Simulation summary

Compound	Space group	System	Method	Remark	Highest-frequency Γ mode without LO–TO splitting [1/cm]	expt.
Nb6C5N	P-31m	-	PBEsol	without LO-TO splitting	730	-
Ag3InAl6	P-3m1	-	SevenNet-l3i5 (machine-learned potential)	doubtful: it relaxed to a cell whose proportions differ from the given one's by over 8%; without LO-TO splitting	289	-
C8H18N2Te4	C2/m	at a pressure of 2 GPa	r2SCAN+D3(BJ)	without LO-TO splitting	3143	-
HgSe	P63/m	-	r2SCAN+rVV10	without LO-TO splitting	203	HgSe (F-43m): highest zone-centre phonon = 133 cm⁻¹ (90 K, Raman scattering)
Fe7Co	Pmmm	-	PBEsol	without LO-TO splitting	333	-
YCuGa5	P4/mmm	-	r²SCAN	without LO-TO splitting	224	-
beta-NaFeO2-type ZnGeN2	-	-1% [100] uniaxial strain	r²SCAN	without LO-TO splitting	788	unstrained ZnGeN2 (Pna21): highest zone-centre phonon = 785.9 cm⁻¹ (single crystal, polarized micro-Raman)
Lu2PdAg	P4/mmm	+1.5% [110] uniaxial strain	r²SCAN	without LO-TO splitting	127	-
TaMoSi	P-62m	-	PET-OMAD-S (machine-learned potential)	without LO-TO splitting	456	-
PbSiGe6	I-4	(001) in-plane biaxial strain of +1%	PBEsol	without LO-TO splitting	346	-
Hf4NbGa3	I4/mmm	-	MACE-MPA-0 (machine-learned potential)	without LO-TO splitting	174	-
15R-ZnS	-	-4.5% [1-100] uniaxial strain, lateral dimensions fixed	r²SCAN	without LO-TO splitting	359	unstrained ZnS (F-43m): highest zone-centre phonon = 278 cm⁻¹ (at 16 K, by Raman scattering)